DFT-HSE06 gives C16H15NO4S (P-1) a calculated direct band gap of 3.98 eV and a calculated band gap including spin-orbit coupling of 3.98 eV.

DFT-r2SCAN gives La2FeC4 (Ibam) a n(C 2p) per atom summed over filled states of 3.1 and a DOS-weighted average of E − EF over occupied C 2p states of -4.50 eV.

r2SCAN+U gives AuNiO2 (R-3m) an electronic density of states N(EF) with SO coupling of 0.57 per eV per atom.

DFT-r2SCAN predicts that MgNbF6 (C2/m) has a Curie temperature TC of 0.94 K, a T_MFA of 1.3 K, a Weiss temperature of 1.3 K, a spin-wave bandwidth of 1.4 meV, a spin stiffness D of 2.8 meV Å² and a micromagnetic exchange constant of 0.01 pJ/m.

r2SCAN+U predicts that BaO17V10 (C2/c) has an elastic stiffness constant C44 of 92.5 GPa, an elastic stiffness constant C55 of 65.1 GPa, an elastic stiffness constant C66 of 95.9 GPa, an elastic stiffness constant C15 of 2.6 GPa, an elastic stiffness constant C25 of 6.3 GPa and an elastic stiffness constant C35 of 13.1 GPa.

DFT-r2SCAN predicts that Ge2Mo3SiTi3 (P-62m) has a ΔEf of -0.55 eV/atom.

DFT-r2SCAN gives Ca3Ga4Ir4 (I-43m) a ħω_p (intraband, unscreened) of 2.22 eV, a lowest-energy plasmon of 12.70 eV, a negative of the ratio of the real to the imaginary part of the permittivity at 633 nm of 0.26, a solar absorptance αs (opaque) of 43 %, a T_vis of a 10 nm film of 38 % and an absorptive part ε2 of the interband dielectric function averaged from 800 to 2500 nm of 40.

DFT (LDA) gives B2 RhAl (Pm-3m) a density of states N(E) averaged over approximately EF ± 0.4 eV of 0.357 states/eV per atom.

r2SCAN+rVV10 gives C8H8OS2 (P-1) a Vzz(O) of -10.9 ×10²¹ V/m², an asymmetry parameter of the electric field gradient at O of 0.40, a magnitude of the O quadrupole coupling constant of 6.74 MHz and a highest-frequency O NQR line of 1.96 MHz.

DFT-r2SCAN predicts that HgCr2S4 (Fd-3m) has a frequency of the highest phonon mode of 384 cm-1, an average phonon wavenumber of 231 cm-1, a Debye temperature from the mean lattice vibrational frequency of 444 K, a largest phonon DOS gap of 0 cm-1, a ZPE of 43.0 meV atom⁻¹ and a gravimetric heat capacity at constant volume (298 K) of 0.358 kJ/(kg K). In the lab, it shows a Debye temperature of 240 K (calorimetric, low-temperature specific heat).

DFT-r2SCAN gives Ce4Rh12Si (Im-3m) a ħω_p (intraband, unscreened) of 3.70 eV, a lowest-energy plasmon of 11.57 eV, a solar absorptance αs (opaque) of 41 %, a T_vis of a 10 nm film of 19 % and an absorptive part ε2 of the interband dielectric function averaged from 800 to 2500 nm of 41.

DFT-r2SCAN gives the (210) face of F3Mg3N (Pm-3m) (outermost layer Mg2NF, subsurface MgF2, from the bulk band edges) a surface IP of 5.18 eV.

r2SCAN+U predicts that O8P2Rb2V (P212121) has a site-resolved magnetic moment (V) of 0.71 μ_B.

DFT-r2SCAN predicts that a neutral Ga-site vacancy in C2GaNb3 (P63/mmc) (Ga-rich limit) has an energy of formation of 2.60 eV.

DFT-PBEsol gives Cu4Sn3Bi (Pmm2) a compression modulus of 89 GPa.

DFT-HSE06 gives the (110) surface of Ca5Ga2Sb6 (Pbam) (ending in Ga over Sb, from the bulk band edges) a surface electron affinity of 4.26 eV.

DFT-HSE06 predicts that a Bi-on-Sb substitution (8-fold site) in CdRaSb2Sr (Cmc21) (sublattice concentration 1/12) has a calculated largest eigenvalue gap in the neighborhood of the Fermi level of 0.955 eV and a calculated gap between the highest occupied and lowest unoccupied levels of 0.955 eV.

r2SCAN+rVV10 gives AuCs2K3P2 (P63/mmc) a conduction-band effective mass parallel to the ab plane of 0.38 m_e and a c-axis electron effective mass of 0.40 m_e.

PET-MAD-S 1.6+D3(BJ) (machine-learned potential) predicts that LaO8ScTa2 (C2) (-1% equibiaxial strain in (100)) has a strain energy of 2.279 meV atom⁻¹ and a mean biaxial stress (tension positive) of -3.017 GPa.

r2SCAN and r2SCAN+rVV10 predicts that Tl2HfSe3 (P21/m) has a high-frequency relative permittivity of 9.29, an ionic permittivity of 16.5, an index of refraction (n) of 3.05, a Δn of 0.117, a below-bandgap Fresnel reflectance of 0.256 and a high-frequency polarizability α∞ of 29.2 Å³ per formula unit.

DFT-r2SCAN gives Hg2KSb2Tl (P-3m1) a Voigt–Reuss–Hill shear modulus of 13.60 GPa, a VRH Young's modulus of 34.43 GPa, a C11 of 68.30 GPa, a C12 of 34.95 GPa, a C13 of 11.49 GPa and a C33 of 20.22 GPa.

r2SCAN+rVV10 with HSE06 band edges predicts that antisite Mg on the Zn sublattice in ordered Mg0.75Zn0.25Se (P-43m) (in the growth environment that most promotes this defect) has a formation energy E_f of the defect with charge 0 for a Fermi level at the top of the valence band of -0.08 eV.

r2SCAN and r2SCAN+rVV10 gives MgGaAlTe2Se2 (C2) (remark: signs depend on the cell's orientation) an electronic contribution to the Pockels coefficient r43 of 2.83 pm/V, an electronic contribution to the Pockels coefficient r61 of -3.35 pm/V, an electronic contribution to the Pockels coefficient r12 of -3.45 pm/V, an electronic contribution to the Pockels coefficient r32 of 2.84 pm/V, an electronic contribution to the Pockels coefficient r22 of -0.50 pm/V and an electronic contribution to the Pockels coefficient r52 of -0.23 pm/V.

DFT-r2SCAN predicts that CaN2Sn (Pna21) has a Ps of 87.2 μC/cm², an upper limit of the energy barrier to polarisation reversal of 43.5 meV atom⁻¹, a potential-well depth of the polar phase (upper limit) of 43.5 meV atom⁻¹, an upper limit on the intrinsic ferroelectric switching field Esw of 17.2 MV/cm and an energy of the nonpolar reference structure relative to the polar phase of 43.5 meV atom⁻¹.